DFT results

RuPS (P2_1, monoclinic) was studied in r²SCAN, where its elastic constant (C11) equals 359 GPa, its elastic constant (C12) equals 72.2 GPa, its elastic constant (C13) equals 87.9 GPa, its elastic constant (C22) equals 433 GPa, its elastic constant (C23) equals 72.2 GPa and its elastic constant (C33) equals 368 GPa.
Within r²SCAN, K2AlRhSeS3 (Cm, monoclinic) (superlattice, 1/1 stacking) is found to have a volume of 21.1 Å³/atom.
Within r2SCAN and r2SCAN+rVV10, Ba2MgSe3 (Pnma, orthorhombic) is found to have a static dielectric constant of 11.1.
Within r²SCAN, a (10-12)-oriented surface of GaRe2O6 (P-31m, trigonal) is found to have a surface energy of 1.05 J/m2.
Cd4ZnO5 (R3m, rhombohedral) was studied in HSE06, where its computed band gap equals 1.08 eV. Measurements on Cd0.8Zn0.2O (alloy, Fm-3m) find an optical gap of 2.52 eV (film, Optical gap).
Holes in BeZnSi2As4 (I-4) was studied in r2SCAN+SOC, where its highest power factor over relaxation time (300 K) equals 9.9 ×10¹⁰ W/(m K² s), its highest power factor over relaxation time (600 K) equals 36 ×10¹⁰ W/(m K² s) and its highest power factor over relaxation time (900 K) equals 71 ×10¹⁰ W/(m K² s).
ZnSiO3 (Ibam, orthorhombic) was studied in r²SCAN (remark: elastically unstable), where its elastic constant (C11) equals 113 GPa, its elastic constant (C12) equals 26.6 GPa, its elastic constant (C13) equals 25.9 GPa, its elastic constant (C22) equals 31.5 GPa, its elastic constant (C23) equals 28.2 GPa and its elastic constant (C33) equals 240 GPa.
Na2LiTiCl6 (P1) was studied in r2SCAN+U shifted to the HSE06 gap, where its onset of direct absorption at 1 per μm equals 2.88 eV, its computed onset above band gap equals 0.11 eV, its onset of direct absorption at 10 per μm equals 4.65 eV, its direct absorption at 589 nm equals 0.00 per μm and its efficiency of an ideal solar cell 0.5 μm thick by direct absorption equals 2.2 %.
Within r²SCAN, YAg2SnS4 (P2/m) is found to have an interband ε2 (3 eV) of 4.7 and an interband ε2 (5 eV) of 10.
Ba2Au4ZnGa3 (P-4m2, tetragonal) was studied in r²SCAN, where its density equals 9.75 g/cm³.
Pd3Pt (Cmmm) was studied in r²SCAN, where its sizes of spin moments (with spin-orbit coupling, Pd) equals 0.33 μB, its sizes of spin moments (with spin-orbit coupling, Pt) equals 0.32 μB and its net spin moment (with spin-orbit coupling) equals 1.26 μB per formula unit.
K2CuRhCl6 (Fm-3m, cubic) was studied in HSE06, where its computed band gap equals 1.46 eV.
BaP3 (C2/m) was studied in PET-OMat-S (machine-learned potential), where its volume equals 25.4 Å³/atom.
Ta2Si4O13 (P321) was studied in r²SCAN, where its energy above competing phases equals 93 meV/atom.
Within HISS+SOC, a (10-10)-oriented surface of TaIrCo (P6_3/mmc, hexagonal) (11.0 Å slab) (remark: doubtful: it includes the strain energy of another functional's geometry) is found to have a surface energy of 2.82 J/m2.
Within r2SCAN+SOC, ZnMnCr4Se8 (F-43m, cubic) is found to have an orbital moments (spins along a, Mn) of 0.009 μB and an orbital moments (spins along a, Cr) of -0.004 μB.
Gd3ZrO (P-4m2) was studied in HSE06, where its elastic Debye temperature equals 240.2 K.
MgCd2Hg2Te5 (R3m, rhombohedral) was studied in r²SCAN, where its lowest optical phonon at the zone centre (negative if imaginary) equals 16.57 cm⁻¹.
Sr3Ga3SbSi2O14 (P321) was studied in r²SCAN, where its shear modulus equals 50.5 GPa, its Young's modulus equals 131 GPa, its Poisson ratio equals 0.30, its density equals 4.79 g/cm³, its hydrostatic bulk modulus equals 110 GPa and its universal anisotropy index equals 0.13.
V2Sn3S3Se7 (P3m1, trigonal) was studied in v2-sregTM, where its density of states within about 0.4 eV of the Fermi level equals 0.460 states/eV per atom, its spin polarisation near the Fermi level equals 67.81 % and its largest spin moment on one atom equals 1.423 μB.
Within PBEsol, YMoN2 (Pnma, orthorhombic) is found to have a bulk modulus of 239 GPa.
Within r²SCAN, CaCo3Rh3As4 (P-6m2, hexagonal) is found to have a nearest neighbours (Rh–As) of 2.44 Å, a nearest neighbours (Co–As) of 2.48 Å and a nearest neighbours (Ca–As) of 2.99 Å.
YTaGa (P4/nmm, tetragonal) was studied in r²SCAN, where its reflectance (450 nm) equals 44 %, its reflectance (550 nm) equals 50 %, its reflectance (633 nm) equals 56 % and its reflectance (650 nm) equals 57 %.
Na6TlF12 (R-3) was studied in r²SCAN, where its net spin moment (with spin-orbit coupling) equals 3.00 μB per formula unit.